Simulation summary

Compound & Space group & System & Theory & Remark & Result & experimental value \\
\hline
IrMg$_3$ & P6$_3$cm & - & PBEsol with spin–orbit coupling & - & ω$_p$ (E ∥ a) 4.2 eV; ω$_p$ (E ∥ c) 3.9 eV & - \\
CoSc$_2$Ta & Imm2 & - & r2SCAN & - & V/N 18 Å³ per atom & - \\
Na2BaNpBr8 & P2/m & - & r2SCAN+rVV10 shifted to the HSE06 gap & - & theoretical blueshift of the absorption onset from the bandgap 0.26 eV; direct absorption onset at α = 10 μm⁻¹ 4.97 eV; α$_{dir}$(589 nm) 0.15 per μm; photovoltaic efficiency limit of a 0.5 μm film from direct optical transitions 11.2 % & - \\
silicon(001)/tungsten interface & - & - & r2SCAN with HSE06 band edges & - & E$_c$ − E$_F$ at the interface 0.441 eV; E$_F$ − E$_v$ at the interface 0.678 eV & W on Si: Schottky barrier for electrons = 0.67 eV (n-type), Schottky barrier for holes = 0.45 eV (300 K) \\
glassy As$_{20}$Ge$_{23}$In$_6$S$_{51}$ & - & - & r2SCAN+rVV10 & a learned potential made the glass & specific heat capacity in the harmonic approximation at 100 K 0.254 J/g·K; specific heat capacity in the harmonic approximation at 150 K 0.328 J/g·K; specific heat capacity in the harmonic approximation at 200 K 0.371 J/g·K; specific heat capacity in the harmonic approximation at 250 K 0.396 J/g·K; specific heat capacity in the harmonic approximation at 300 K 0.412 J/g·K; specific heat capacity in the harmonic approximation at 400 K 0.429 J/g·K & - \\
W3Mn & Pm-3n & - & r2SCAN & - & Bader partial charge averaged over W sites -0.05 e; Bader partial charge averaged over Mn sites 0.15 e & - \\
CoMg$_5$O$_6$ & C2/m & calculated at 600 K & r2SCAN+U & - & cubic-to-harmonic force ratio in percent at classical thermal displacements 18; percentage of the inverse lifetime of heat-carrying phonons due to four-phonon collisions 13 & - \\
rock-salt calcium monoselenide & Fm$\bar{3}$m & - & AM05 & - & transverse optical phonon frequency at the Γ point 176 1/cm & zone-centre TO phonon = 168 cm⁻¹ \\
Na2KPS4 & I-42m & on the lattice of Na2TlPS4 & PBEsol & - & theoretical band-gap energy 2.4 eV & - \\
Cu$_2$MgTi & Fm$\bar{3}$m & - & PBEsol & - & V/N 14 Å³ per atom & - \\
kappa-phase Hf$_9$Mo$_4$Ni & - & - & r2SCAN & - & Hf 5d partial density of states at the Fermi level per eV per Hf atom 0.71; Mo 4d partial density of states at the Fermi level per eV per Mo atom 0.77; Ni 3d partial density of states at the Fermi level per eV per Ni atom 0.30 & - \\
ordered Ba$_{0.375}$Sr$_{0.625}$Si$_2$ & Pm & - & PBEsol & - & V/N 26 Å³ per atom & - \\
TaTe$_4$Zr & P$\bar{3}$m1 & - & r2SCAN+rVV10 & - & magnetization M 0.0 μB/atom & - \\
NiCuSb2 & P-3m1 & +2% biaxial strain in the (11-20) plane & PBEsol & - & V/N 18 Å³ per atom & unstrained NiCuSb2 (P-3m1): volume = 18.26 Å³/atom (diffraction) \\
Co$_2$Ge$_3$O$_8$ & Pmn2$_1$ & temperature: 300 & r2SCAN+U & without scattering by spins & phonon thermal conductivity κ$_{ph}$ in the direction where it is highest, from the Boltzmann equation with r2SCAN+U at 300 K 13.09 W/mK; average lattice thermal conductivity of the isotopically pure crystal at 300 K (BTE, r2SCAN+U) 11.00 W/mK; lattice thermal conductivity along the a axis at 300 K from the Boltzmann transport equation with r2SCAN+U 11.53 W/mK; lattice thermal conductivity along the b axis at 300 K (BTE, r2SCAN+U) 13.09 W/mK; κ$_{ph}$ ∥ c (300 K, BTE, r2SCAN with Hubbard U) 7.95 W/mK & - \\
P$_2$Sn$_2$Sr & R$\bar{3}$m & Sn-119 Moessbauer spectrometry & r2SCAN+rVV10 & - & tin isomer shift referenced to SnO$_2$ or CaSnO$_3$ 2.74 mm/s; tin quadrupole splitting Δ 0.65 mm/s; V$_{zz}$(Sn) -7.81 ×10²¹ V/m²; Sn-site field-gradient asymmetry parameter 0.00 & - \\